Mg2Nb2VO8 (C2/c)
functional: r²SCAN+U
hole mass (along b): 4.9 m_e
hole mass (along c): 27 m_e

amorphous Si55B23Al22 oxynitride with 50% N
functional: r²SCAN+rVV10
remark: a learned potential made the glass
mean Born charge (Al): 2.82 e
mean Born charge (B): 2.07 e
mean Born charge (N): -2.19 e
mean Born charge (O): -1.85 e
mean Born charge (Si): 3.24 e

Tl3PaSn2S6 (C2/m)
functional: r²SCAN+rVV10
theoretical band gap: 1.3 eV

Ba2Ta2O7 (C2/m), p-type carriers
functional: HSE06+SOC
highest power factor over relaxation time (300 K): 10 ×10¹⁰ W/(m K² s)
highest power factor over relaxation time (600 K): 13 ×10¹⁰ W/(m K² s)
highest power factor over relaxation time (900 K): 13 ×10¹⁰ W/(m K² s)

MnPt12In3 (P4/mmm)
functional: DFT (r2SCAN)
electrons per atom (filled shells, Mn 3d): 5.5
band centre from the Fermi level (filled shells, Mn 3d): -2.83 eV
electrons per atom (filled shells, Pt 5d): 9.0
band centre from the Fermi level (filled shells, Pt 5d): -3.22 eV
electrons per atom (filled shells, In 5s): 1.2
band centre from the Fermi level (filled shells, In 5s): -6.45 eV

Lu2MgFeO6 (P-1)
functional: r²SCAN+U
electron mass (along a): 1.8 m_e
electron mass (at 3° from c): 22 m_e

PbBi2ZrO6 (R3)
functional: DFT (PBEsol)
mean electron effective mass: 0.88 electron masses

Ba3Ga4O9 (P-1)
functional: hybrid DFT (HSE06)
theoretical band gap: 4.7 eV

Mo2RuIr5Al4 (I4/mmm), +0.8% [100] uniaxial strain
functional: PET-MAD-S 1.6 (machine-learned potential)
lowest optical phonon at the zone centre (negative if imaginary): -109.2 cm⁻¹

Co3Ga2Sn2 (R-3m)
functional: PET-OMat-S (machine-learned potential)
shear modulus (Hill average): 48.83 GPa
Young's modulus (Hill average): 129.5 GPa
elastic constant C11: 192.0 GPa
elastic constant C12: 111.4 GPa
elastic constant C13: 77.53 GPa
elastic constant C33: 201.5 GPa

NbFe2In (Fm-3m)
functional: PET-OMat-S (machine-learned potential)
remark: without LO-TO splitting
highest zone-center phonon frequency: 233 cm⁻¹

LBO (LBO)
functional: SCAN
lattice constant a: 8.358 Å
lattice constant b: 7.333 Å
lattice constant c: 5.173 Å
experimental value: a = 8.46, b = 7.381, c = 5.17 Å (248 K, diffraction, on the paper's own axes)

(1 1 0) Ti3Se surface (I-4), 14.2 Å thick layer
functional: DFT (r2SCAN)
density of states within about 0.2 eV of the Fermi level: 0.926 states/eV per atom

Ba3Nb2O2(PO4)4 (P-1), absolute temperature 300 K
functional: DFT (r2SCAN)
median free path (heat carriers): 2.3 nm
median speed (heat carriers): 2.0 km/s
median lifetime (heat carriers): 1.4 ps

BaPt4Ga4 (P42/nmc)
functional: DFT (r2SCAN)
states at the Fermi level: 0.36 per eV per atom

WRh3/InGaP2(001) Schottky junction
functional: DFT (r2SCAN)
interface energy: -0.07 J/m²